First-principles data

GaPtSn in P4/nmm, no. 129 was studied in r2SCAN+rVV10, where its density equals 10.77 g cm⁻³, its energy relative to competing phases equals 21 meV/atom, its crystal binding energy relative to isolated atoms equals 4.72 eV/atom and its DOS at the Fermi level equals 0.29 per eV per atom.

A substitutional N impurity at the O site adjacent to a La monovacancy in hexagonal La2O3 in P-3m1, no. 164 was studied in HSE, where its net spin magnetic moment ms at defect charge +2 equals 0 Bohr magnetons, its net spin magnetic moment ms at defect charge +1 equals 1 Bohr magnetons, its net spin magnetic moment ms at defect charge -3 equals 1 Bohr magnetons and its net spin magnetic moment ms at defect charge -4 equals 0 Bohr magnetons.

CdPbYb2 in Fm-3m, no. 225 was studied in r²SCAN, where its calculated E_gap with SO coupling equals 0.00 eV.

Hf2Sn in Cmmm, no. 65 was studied in r²SCAN, where its reflectance at a wavelength of 450 nm equals 49 %, its reflectance at a wavelength of 550 nm equals 54 %, its reflectance at a wavelength of 633 nm equals 55 % and its reflectance at a wavelength of 650 nm equals 55 %.

Within PET-OMat-S (machine-learned potential), AlGaNa2S4 in I-4, no. 82 is found to have a volume of 23.4 Å³ per atom.

C12H12NaO12Yb in C2221, no. 20 was studied in r2SCAN+rVV10, where its Yb-site μ_spin magnitude (incl. SOC) equals 0.87 Bohr magnetons and its net spin magnetic moment including spin–orbit interaction equals 0.92 μB per formula unit.

CoNbRu3Ti3 in P4mm, no. 99 was studied in r²SCAN, where its density of electronic states g(E) within roughly 0.2 eV on either side of the Fermi level equals 0.366 states/eV per atom, its spin polarisation near the Fermi level equals 26.90 %, its isotropic shear modulus μ (Hill approximation) equals 101.1 GPa, its Young's modulus (Voigt–Reuss–Hill average) equals 262.5 GPa, its C11 equals 386.3 GPa and its C12 equals 118.0 GPa.

CoFe3Nb2 in P63/mmc, no. 194 was studied in GGA-PBEsol, where its volume equals 12.4 Å³ per atom.

C15H14N2OSe in P-1 was studied in r2SCAN with spin–orbit coupling, where its VB spin splitting equals 0.00 meV, its valence-band linear Rashba/Dresselhaus spin-splitting coefficient equals 0.00 eV Å, its SOC-induced conduction-band spin splitting equals 0.00 meV and its conduction-band spin-splitting coefficient α equals 0.00 eV Å.

A Sr monovacancy in CaP2Sr in P-62m, no. 189 (Δμ at the growth limit of lowest defect ΔHf) was studied in r2SCAN+rVV10 with HSE06 band edges, where its defect formation energy E^f for a mid-gap Fermi level equals 2.23 eV.

Mo4Ti in I4/m, no. 87 was studied in r²SCAN, where its shear modulus of elasticity equals 93 GPa and its E-modulus equals 247 GPa.

Co4TaTi5(110) in P4/mmm, no. 123 (4.2 Å thick film) was studied in PBEsol+DMFT, where its largest long-lived d-shell local moment in the paramagnetic state equals 0.138 Bohr magnetons, its maximum instantaneous local moment of a d shell equals 1.639 Bohr magnetons and its quasiparticle mass enhancement 1/Z equals 1.235.

Within r2SCAN+rVV10 with dielectric-dependent hybrid r2SCAN band edges, tetragonal CuInS2(110) covered by cubic SiGe(110) (remark: not checked against measurements) is found to have a valence band discontinuity ΔEv (positive if higher in SiGe) of 0.81 eV and a conduction band discontinuity ΔEc (positive if higher in SiGe) of 0.67 eV.

B2Cu2Pr in Fmmm, no. 69 was studied in GGA-PBEsol, where its magnetic moment per atom equals 0.35 μB/atom.

Cu2NiSn in P4/mmm, no. 123 was studied in r²SCAN, where its Drude plasma energy ħΩ_p equals 7.07 eV, its rms band velocity at the Fermi level equals 7.95 ×10⁵ m/s, its ρ0λ product equals 7.97 ×10⁻¹⁶ Ω m², its min. plasma freq. equals 6.39 eV, its plasma frequency along the direction where it is highest equals 7.38 eV and its ρ × λ (best axis) equals 7.69 ×10⁻¹⁶ Ω m².

FeKNO7P in P-1, no. 2 was studied in HSE, where its magnitude of the largest Fe magnetic moment within atomic spheres equals 4.01 Bohr magnetons.

Within GGA-PBEsol, CuLaOTe in P4/nmm (on the lattice of CuInOTe) is found to have a calculated direct band gap of 0.922 eV. Experimentally, unstrained CuLaOTe (P4/nmm) has a band gap of 2.4 eV (powder, optical measurement).

Within HSE, Li on Zn's site in amorphous InGaZnO4 (mean over sites) (remark: this method missed its lab check; a learned potential made the glass) is found to have a vertical CTL (0 → -1) vs. VBM of 2.36 eV and an energy separation from the vertical 0 → -1 level up to the conduction band edge of 0.33 eV.

Within r²SCAN, Pd5Sc4Sr in P4/mmm, no. 123 is found to have a density of states at the Fermi level of 0.54 per eV per atom.

BaSrZnS3 in Pnma was studied in r2SCAN+rVV10 shifted to the HSE06 gap, where its index of refraction for a-polarized light (589 nm) equals 2.30, its RI at 589 nm (along b) equals 2.35 and its c-axis refractive index at 589 nm equals 2.31.

Within r²SCAN, CsF5HgRb2 in I4/mcm, no. 140 is found to have an average Bader volume per Cs atom of 35.3 Å^3, an average Bader volume per Rb atom of 24.6 Å^3, an average Bader volume per Hg atom of 22.1 Å^3 and an average Bader volume per F atom of 17.1 Å^3.

InP2S3Y6 in C2/m, no. 12 was studied in r²SCAN, where its occupation n_4d per Y atom equals 2.0, its occupation n_5s per In atom equals 1.2, its band center ε_5s − EF of occupied In states equals -5.59 eV, its occupation n_5p per In atom equals 2.4, its band center ε_5p − EF of occupied In states equals -1.24 eV and its occupation n_3p per P atom equals 4.0.

CuIrMgTi in F-43m, no. 216 was studied in r²SCAN, where its imaginary part of the dielectric constant due to interband transitions at 3 eV equals 18 and its imaginary part of the dielectric constant due to interband transitions at 5 eV equals 9.6.

Within HSE, Zn2Cd4SeTe5 in P3m1 (-3% biaxial strain in the (0001) plane) is found to have a lowest Γ-point phonon frequency excluding acoustic modes (imaginary reported as negative) of 20.56 cm-1.

A substitutional F impurity at the S site in BaPd2S4 in P21/m, no. 11 (site multiplicity 2, Wyckoff letter e, coordinates 0.8 0.25 0.51) was studied in r2SCAN with HSE06 band edges, where its zero-phonon energy for hole capture at a centre of charge -1 equals 0.93 eV, its structural relaxation energy after a defect of charge -1 captures a hole equals 0.34 eV, its mean phonon energy ħω for hole capture at q = -1 equals 15 meV, its lower limit of the Huang-Rhys parameter for hole capture at q = -1 equals 22.4, its crossing-point barrier for nonradiative multiphonon hole capture by the center in charge state -1 equals 0.26 eV and its PL band maximum ħω_max for radiative capture of a VBM hole in charge state -1 equals 0.60 eV.

Within r2SCAN+rVV10, C15H10BrClO in P-1, no. 2 is found to have a zz component of the O electric-field-gradient tensor in its principal axis system of -17.3 ×10²¹ V/m², an asymmetry parameter of the electric field gradient at O of 0.14, a size of the O NMR quadrupolar coupling CQ of 10.7 MHz, a highest-frequency O NQR line of 3.20 MHz, a zz component of the Br electric-field-gradient tensor in its principal axis system of 73.7 ×10²¹ V/m² and an asymmetry parameter of the electric field gradient at Br of 0.11.

BaNbO6SrZr in F-43m, no. 216 was studied in r²SCAN, where its shortest Nb–O bond length equals 2.02 angstrom, its shortest Zr–O bond length equals 2.10 angstrom, its shortest Ba–O bond length equals 2.92 angstrom and its shortest Sr–O bond length equals 2.92 angstrom.

Within DD-RSH-CAM, La on Hg's site in Cu2HgSiS4 in Pmn21 (remark: further charges may be stable) is found to have an E(+/-) - E_VBM of 2.03 eV and an E_CBM - E(+/-) of 0.11 eV.

Within r2SCAN+rVV10 with HSE06 band edges, orthorhombic BaSiO3(001) covered by cubic CdTe(111)B is found to have a valence band discontinuity ΔEv (positive if higher in CdTe) of 2.26 eV and a conduction band discontinuity ΔEc (positive if higher in CdTe) of -2.91 eV.

Li6PO5Cl in F-43m was studied in GGA-PBEsol (remark: without LO-TO splitting), where its highest optical phonon frequency at Γ equals 1018 cm-1.

Within r2SCAN+rVV10 with HSE06 band edges, antisite P on the As sublattice in AsMgPSn in I212121, no. 24 (Δμ at the growth limit of lowest defect ΔHf) is found to have a formation energy in the +2 charge state with the Fermi level at the valence band maximum of 0.74 eV, a formation energy in the 0 charge state with the Fermi level at the valence band maximum of 0.05 eV and a formation energy in the -1 charge state with the Fermi level at the valence band maximum of 2.47 eV.

the rhombohedral Ni3Se2(10-11)/monoclinic Al2O3(100) interface was studied in r2SCAN+rVV10 with HSE06 band edges (remark: this method failed a lab check: a barrier's change between two metals on one substrate), where its n-type Schottky barrier height equals 3.33 eV and its p-type Schottky barrier height equals 3.31 eV.